r2SCAN+rVV10 gives guanajuatite (Bi<sub>2</sub>Se<sub>3</sub>) (remark: without LO-TO splitting) an ω<sub>max</sub>(Γ) of 193 1/cm. When it is measured, the highest zone-centre phonon is 170 cm⁻¹ (orthorhombic Pnma (guanajuatite), 10 K, Raman spectroscopy).